Simulation summary

formula, symmetry, case, method, remark, result, measured
Cu2CdSiSeTe3, Cm, -2% uniaxial strain along [100], HISS, -, lowest optical phonon frequency at Γ (imaginary shown as negative) 49.31 cm^-1, -
CuInCl4, P-42c, -, r2SCAN+rVV10, -, net magnetic moment μ 0.00 μB per atom, -
Cu2MgZrO4, P2/m, temperature: 300, "Boltzmann equation in PET-MAD, on a structure that the potential relaxed and DFT didn't", -, "wave-like tunneling fraction of κL at room temperature from the Boltzmann transport equation with a machine learning potential 4.00 %; four-phonon scattering rate normalized to the total rate for heat-carrying phonons at room temperature (BTE with MLP force constants) 14.0 %; Λ50 at room temperature (phonon BTE, MLIP) 18.6 nm; lattice thermal conductivity along the a axis at room temperature from the Boltzmann transport equation with a machine learning interatomic potential 4.69 W/(m·K); lattice thermal conductivity along the b axis at room temperature from the Boltzmann transport equation with a machine-learning potential 6.62 W/(m·K); c-axis lattice thermal conductivity at room temperature from the Boltzmann transport equation with a machine-learned potential 10.00 W/(m·K)", -
KVWO6, Pnma, -, r2SCAN, -, net magnetic moment μ 0.00 μB per atom, -
Sr4SnO6, R-3c, at 600 K, r2SCAN, -, κL 2.0 W/(m·K); lattice thermal conductivity κ_pure of isotopically pure material 2.0 W/(m·K); phonon thermal conductivity κph in grains of size 100 nm 1.8 W/(m·K); thermal diffusivity of the lattice 0.78 mm²/s; isochoric heat capacity per unit volume 2.56 MJ/(m³ K); heat-capacity-weighted anharmonic linewidth (% of frequency) 5.5, -
Pm4SmN5, I4, -, r2SCAN, 4f levels left out, energy above the convex hull 0.0 meV atom⁻¹; density 8.05 g/cc, -
RbNa2BO3, Pmmn, -, r2SCAN, -, energy above the convex hull 0.0 meV atom⁻¹; E_coh per atom 4.66 eV per atom; density 3.32 g/cc, -
ZnCr2O6, C2/m, -, r2SCAN+U, -, bulk modulus K 53 GPa, -
Cd2SnO4, C2/m, "(100) surface, 10.0 Å film", MACE-MPA-0 (machine-learned potential), -, surface energy per unit area 0.55 J/m^2, -
SrZrAs2, R-3m, -, r2SCAN+rVV10, -, spectral position of the reflectivity minimum 450 nm; reflectance at the dip minimum 25 %, -
Ag2HfWO6, R3, -, RPA@r2SCAN, -, formation energy -1.99 eV per atom, -
BiTeSe3, P21/m, -, HSE06 + spin-orbit coupling, -, σ/τ at zero doping and T = 300 K 86 ×10¹⁸ per Ω m s; σ/τ at zero doping and T = 600 K 87 ×10¹⁸ per Ω m s; σ/τ at zero doping and T = 900 K 88 ×10¹⁸ per Ω m s, -
Y2MgSe4 spinel, -, iron at the magnesium position (FeMg), r2SCAN+rVV10 with HSE06 band edges, -, "ZPL energy for electron capture by the +1 charge state 1.24 eV; reorganisation energy λ for electron capture by a centre of charge +1 0.39 eV; average phonon energy for electron capture in charge state +1 25 meV; Huang–Rhys factor S (lower bound, electron capture, q = +1) 15.7; configuration-coordinate crossing-point barrier for electron capture by the +1 charge state 0.45 eV; emission peak energy for radiative electron capture in charge state +1 0.84 eV", -
A15 Nb3Sn, Pm-3n, +2.4% uniaxial strain along [001], r2SCAN+SOC, -, volume per atom 18.8 Å3/atom, unstrained Nb3Sn (Pm-3n): volume 18.64 Å³/atom (diffraction)
KCrP, P4/nmm, -, r2SCAN+rVV10, -, area-normalized exfoliation energy 21.2 meV/Å²; exfoliation energy excluding the vdW contribution 16.9 meV/Å², -
Au8Ga2Sn, C2/m, -, r2SCAN, -, "resistivity × MFP, worst axis 14.0 ×10⁻¹⁶ Ω m²", -
Rb2H2P2O6·2H2O, P21/c, -, HSE06, -, computed band-gap energy 6.68 eV, -
Ca2MgRh4Ge3, P-4m2, -, r2SCAN, -, real part of the dielectric function at 633 nm -3.8; imaginary part of the dielectric function at 633 nm 19, -
Zr2Si3, Fmmm, -, r2SCAN, -, bulk modulus K 130 GPa, -
PrBi2O4Cl, P4/mmm, p-type carriers, r2SCAN + spin-orbit coupling, -, Seebeck coefficient S at T = 600 K and doping concentration 1e+18 cm⁻³ 715 uV/K; Seebeck coefficient S at T = 600 K and doping concentration 1e+19 cm⁻³ 517 uV/K; Seebeck coefficient S at T = 600 K and doping concentration 1e+20 cm⁻³ 322 uV/K; Seebeck coefficient S at T = 600 K and doping concentration 1e+21 cm⁻³ 155 uV/K, -
SrCuSb, I41md, -, r2SCAN+rVV10, -, minimum Cu–Sb interatomic distance 2.58 Å; minimum Sr–Cu interatomic distance 3.41 Å, -
SnB2O3F2, P31m, interstitial O, r2SCAN+rVV10 with HSE06 band edges, further charges may be stable, no. of unpaired e⁻ (charge 0) 0.00; no. of unpaired e⁻ (charge -1) 1; no. of unpaired e⁻ (charge -2) 0.00, -
AuI7, P-1, -, HSE06, -, computed band-gap energy 0.94 eV, -
UGeTe4, Cmc21, -, r2SCAN+rVV10, -, maximum local moment m_max 2.13 μ_B; μ0M 0.00 T, -